formula & space group & case & method & remark & result & expt. \\
\hline
Ga$_{2}$WN$_{4}$ & I-42d & - & r²SCAN & - & density ρ 7.19 g/cm³; formation energy with respect to competing phases 130 meV/atom; atomization energy per atom 5.13 eV per atom & - \\
Zr$_{6}$Ti$_{4}$Al$_{3}$Sb$_{3}$ & P-62m & - & r²SCAN & - & calculated energy gap 0.0 eV & - \\
BiTe(0001) surface & P-3m1 & - & r²SCAN+rVV10 & - & work function 4.6 eV & - \\
BiScO4 & Cmmm & holes & r²SCAN + SOC & The undoped crystal's own electrons and holes change the coefficient by 10 μV/K or more up to 10¹⁹ per cm³ at 900 K, and the second set's often at heavier doping and lower temperature too. Those values, of which some even have their sign reversed, hang on the gap, and on giving electrons and holes the same relaxation time. r2SCAN usually makes a gap too narrow. HSE06 gives these bands a gap of 1.80 eV & thermoelectric power at 600 K and a carrier density of 1e+18 cm⁻³ 653 μV K⁻¹; thermoelectric power at 600 K and a carrier density of 1e+19 cm⁻³ 461 μV K⁻¹; thermoelectric power at 600 K and a carrier density of 1e+20 cm⁻³ 268 μV K⁻¹; thermoelectric power at 600 K and a carrier density of 1e+21 cm⁻³ 107 μV K⁻¹ & - \\
CdZnIn$_{4}$O$_{8}$ & R3m & H$_\text{i}$[0] defect, 28 atoms/cell & LDA & - & calculated largest E$_{g}$ near the Fermi energy 0.233 eV; calculated ε(lowest unoccupied) − ε(highest occupied) 0.000 eV & - \\
La4Ni2Zn3 & P2/m & - & r²SCAN & - & La 5d projected DOS at the Fermi level (states/eV per La atom) 0.96; La 4f projected DOS at the Fermi level (states/eV per La atom) 0.12; Ni 3d projected DOS at the Fermi level (states/eV per Ni atom) 0.29; Zn 3d projected DOS at the Fermi level (states/eV per Zn atom) 0.010 & - \\
rock-salt HfN(100) surface & Fm-3m & - & the study of adsorption in HSE06 (starting from r²SCAN's structures) & - & E$_{ad}$ of H using HSE06 -0.66 eV & - \\
TeO$_{3}$ & Pnnm & - & HSE06+D3(BJ) & - & lowest Γ-point phonon frequency excluding acoustic modes (imaginary reported as negative) 80.65 cm-1 & - \\
Sc$_{4}$CoAl & F-43m & - & r²SCAN & - & Sc 3d projected DOS at the Fermi level (states/eV per Sc atom) 0.69; Co 3d projected DOS at the Fermi level (states/eV per Co atom) 0.32; Al 3p projected DOS at the Fermi level (states/eV per Al atom) 0.30 & - \\
KAsBr$_{4}$ & C2/c & - & HSE & - & calculated lowest direct bandgap 3.55 eV; calculated band gap in the presence of spin-orbit coupling 3.49 eV & - \\
FeAlO$_{3}$ & R3c & - & r²SCAN+U & - & bulk modulus B$_{0}$ 231 GPa & - \\
Tl$_{2}$SiSe$_{3}$ & P-1 & ε$_{biax}$ = -0.8% in the (001) plane & HSE & - & calculated minimum direct band gap 2.543 eV; strain energy per atom 0.275 meV/atom; average in-plane stress (tensile positive) -0.158 GPa & - \\
NbTa2Mo & F-43m & - & HISS & - & bulk modulus B$_{0}$ 224 GPa & - \\
NaSrRhF6 & P312 & - & r²SCAN-L & - & calculated energy gap 2.4 eV & - \\
ScAuGa & P-6m2 & - & r²SCAN & - & 3d orbital population per Sc atom (occupied states) 1.8; normalized first moment of the occupied Sc 3d projected density of states about E$_{F}$ -2.23 eV; 5d orbital population per Au atom (occupied states) 9.5; normalized first moment of the occupied Au 5d projected density of states about E$_{F}$ -5.31 eV; 4s orbital population per Ga atom (occupied states) 1.3; normalized first moment of the occupied Ga 4s projected density of states about E$_{F}$ -6.88 eV & - \\
CsOH·3H$_{2}$O & P2$_{1}$/c & - & HSE & - & calculated lowest direct bandgap 6.51 eV; calculated band gap in the presence of spin-orbit coupling 6.51 eV & - \\
Ac3InGa5O14 & P321 & - & r²SCAN & - & 4p orbital population per Ga atom (occupied states) 0.8; normalized first moment of the occupied Ga 4p projected density of states about E$_{F}$ -2.85 eV; 6d orbital population per Ac atom (occupied states) 1.0; normalized first moment of the occupied Ac 6d projected density of states about E$_{F}$ -2.23 eV; 5f orbital population per Ac atom (occupied states) 0.4; normalized first moment of the occupied Ac 5f projected density of states about E$_{F}$ -1.90 eV & - \\
NiF$_{3}$ & R-3 & temp. 300 K & r²SCAN+U & - & a-axis phonon thermal conductivity κ$_{ph}$ 10 W/mK; LTC along the b-axis 10 W/mK; lattice thermal conductivity along the c axis 15 W/mK & - \\
MnIn$_{2}$SnO$_{6}$ & R3 & - & HSE & - & size of the largest magnetic moment inside any manganese atomic sphere 4.21 μB & - \\
SrThBr$_{6}$ & Pmma & - & r²SCAN+rVV10 & - & electron effective mass along [100] 11 mₑ; m$_{e}$* along c 12 mₑ; electron effective mass along b 17 mₑ & - \\
CsBi4Se7 & C2/m & neutral Se vacancy, Se-rich & r²SCAN & - & ΔE$_{f}$ 0.6 eV & - \\
Sc$_{2}$ZrRu$_{5}$Si$_{2}$ & P4/mbm & 99Ru Mössbauer parameters & r²SCAN & - & site-averaged isomer shift δ$_{IS}$ (rel. to Ru metal) -0.27 mm/s & - \\
MgV$_{2}$O$_{5}$ & Cmcm & - & r²SCAN & - & density ρ 3.881 g/cm³; average distance from each atom to its closest neighbor 1.847 Å; unit cell dimension a 3.767 Å; b-axis length 9.466 Å; cell parameter along the c axis 9.896 Å; average of the 5 shortest interatomic distances from the V site 1.931 Å & a = 3.692 Å (X-ray diffraction, on the paper's own axes) \\
LaYTe$_{3}$ & Cmcm & Mg$_\text{Y}$ defect & r²SCAN+rVV10 with HSE06 band edges & - & (−1/0) defect level above the top of the valence band 0.02 eV; (−1/0) defect level below the bottom of the conduction band 0.55 eV & - \\